| compound | space group | system | method | remark | result | experimental value |
|---|---|---|---|---|---|---|
| P<sub>2</sub>Se<sub>2</sub>O<sub>9</sub> | Cc | - | r²SCAN | - | largest linear electro-optic coefficient 14.1 pm/V; largest product of the cubed refractive index and the Pockels coefficient 111 pm/V; highest n³r normalized by the relative permittivity in the field direction 3.35 pm/V | - |
| V<sub>4</sub>Pt | R-3m | - | PET-MAD-S 1.6 (machine-learned potential) | - | bulk modulus B 191 GPa | - |
| Ca3S2Se | P-3m1 | -3.6% biaxial strain in the (10-10) plane, other dimensions held | r²SCAN | - | mean distance to the closest neighbouring atom 2.793 Å; shortest Se–neighbor distance in the first coordination shell 2.854 Å; longest Se bond length in the first coordination shell 2.898 Å | - |
| V<sub>3</sub>MoCr<sub>2</sub> | P4/mmm | - | r²SCAN | - | Re ε<sub>r</sub> at 633 nm wavelength 6.4; imaginary part of the dielectric constant at a wavelength of 633 nm 31 | - |
| interfacial oxygen interstitial in the CoSi<sub>2</sub>(001)/Si<sub>0.5</sub>Ge<sub>0.5</sub>(001) contact | - | 0.81×10¹⁴ atoms/cm² | r²SCAN | the contact is strongly strained; an idealized interface; this method failed its lab check | ΔE<sub>seg</sub> (Si<sub>0.5</sub>Ge<sub>0.5</sub> bulk → interface) -0.10 eV; ΔE<sub>seg</sub> (CoSi<sub>2</sub> bulk → interface) -1.42 eV | - |
| hexagonal Ho(0001) on a hexagonal WS<sub>2</sub>(0001) substrate | - | - | r²SCAN+rVV10 | - | shortest interfacial contact distance 2.70 Å; interface dipole (ID) -1.20 eV | - |
| 4H-carborundum | P6<sub>3</sub>mc | initial structure: P63mc | r²SCAN | - | lowest ω<sub>opt</sub>(Γ) (< 0 if imaginary) 199.8 cm-1; ⟨ε<sub>∞</sub>⟩ 6.621; long-wavelength index of refraction (isotropic average) 2.573; birefringence Δn (n<sub>e</sub> − n<sub>o</sub>) 0.050 | electronic permittivity 6.78 (4H, along c), refractive index 2.712 (4H); SiC (4-layer polytype, P63mc): size of the birefringence 0.0543 (doped, at 584 nm, interference fringes in a prism) |
| Li6Po2Se | I4/mmm | - | r²SCAN shifted to the HSE06 gap | - | zero-frequency electronic refractive index 2.25; high-frequency dielectric constant 5.07; index of refraction n for 589 nm light 2.39; Δn (long-wavelength limit) 0.019; birefringence at a wavelength of 589 nm 0.023; Abbe coefficient 11 | - |
| InMoO<sub>4</sub> | P-3m1 | (01-12) face, 2 O termination above O | r²SCAN+U | - | energy of occupied surface states above the valence band maximum 0.56 eV; empty surface state depth below E<sub>C</sub> 0.52 eV; direction-averaged surface stress (tensile positive) -0.3 N/m | - |
| Y3GaSi3 | Imm2 | - | r²SCAN | - | ρλ along the worst axis 41.7 ×10⁻¹⁶ Ω m² | - |
| Rb<sub>3</sub>GaCr<sub>2</sub>Cl<sub>9</sub> | P-3m1 | - | r²SCAN+U+rVV10 | - | minimum chromium–chlorine bond distance d<sub>min</sub> 2.45 Å; minimum gallium–chlorine bond distance d<sub>min</sub> 2.56 Å; minimum rubidium–chlorine bond distance d<sub>min</sub> 3.52 Å | - |
| Ru<sub>3</sub>Al<sub>2</sub>Si | Cmmm | - | PBEsol | - | lowest ω<sub>opt</sub>(Γ) (< 0 if imaginary) 140.7 cm-1 | - |
| Nb4WCr | P4/mmm | - | SCAN+rVV10 | - | density of states N(E) averaged over approximately E<sub>F</sub> ± 0.2 eV 1.031 states/eV per atom | - |
| Zn2SeS | P3m1 | (10-10) surface, ending in ZnS over ZnSe, from the bulk band edges | HSE06 | - | conduction band minimum below the vacuum level 3.58 eV | - |
| Cs<sub>5</sub>AuO<sub>2</sub>Te | P4/mmm | - | GAM | - | calculated E<sub>gap</sub> 0.76 eV | - |
| BaInSn<sub>4</sub> | F-43m | - | r²SCAN | - | Re ε<sub>r</sub> at 633 nm wavelength -21; imaginary part of the dielectric constant at a wavelength of 633 nm 23 | - |
| Bi<sub>2</sub>ZnZrO<sub>6</sub> | R3 | Zn-on-Zr antisite, defect formation energy minimized over growth conditions | r²SCAN with HSE06 band edges | further charges may be stable | defect formation energy at the valence band maximum (q = +2) -0.43 eV; defect formation energy at the valence band maximum (q = -2) 3.76 eV | - |
| SrMg2IrGa | P4/mmm | - | r²SCAN | - | Bader partial charge averaged over Sr sites 1.29 e; Bader partial charge averaged over Mg sites 1.32 e; Bader partial charge averaged over Ir sites -3.78 e; Bader partial charge averaged over Ga sites -0.16 e | - |
| V<sub>2</sub>O<sub>5</sub> (divanadium pentoxide) | P2<sub>1</sub>/m | - | r²SCAN+U+rVV10 | - | formation energy -2.24 eV atom⁻¹ | V2O5 (Pmmn): formation enthalpy -1550.6 kJ/mol (298.15 K, combustion calorimetry) |
| BaPdV2O8 | P-3 | at 600 K | r²SCAN | - | percentage ratio of third-order to harmonic forces under classical thermal sampling 21; percent 4-phonon contribution to τ⁻¹ of heat-carrying phonons 20; tunnelling contribution as a percentage of thermal conductivity 31 | - |
| Cu<sub>6</sub>WO<sub>6</sub>F<sub>6</sub> | R-3 | - | r²SCAN | - | ρ<sub>calc</sub> 6.10 g cm⁻³; energy relative to the most stable decomposition products 89 meV/atom; cohesive energy (E<sub>coh</sub>) 4.35 eV atom⁻¹ | - |
| RbMgBiCl<sub>6</sub> | P312 | - | PET-OMAD-S (machine-learned potential) | without LO-TO splitting | maximum zone-center phonon frequency (no LO-TO splitting) 282 cm-1 | - |
| YNi2Al2 | P4/nmm | - | r²SCAN | - | perceptual lightness L* 81; color coordinate a* 0.00; yellowness (b*) 8; CIELAB chroma C* 8 | - |
| Hf<sub>4</sub>FeRh<sub>3</sub> | P4/mmm | - | r²SCAN | - | maximum spin moment within an atomic sphere 1.77 μ_B | - |